When C9H13N5O3 (P-1) is calculated with r2SCAN+rVV10, the average volume per atom is 8.5 Å3/atom.
We ran r2SCAN on CsLuW2O8 (P2/c) and found that its average volume per atom is 14.9 Å3/atom. Experiment gives it a volume of 14.43 Å³/atom (diffraction).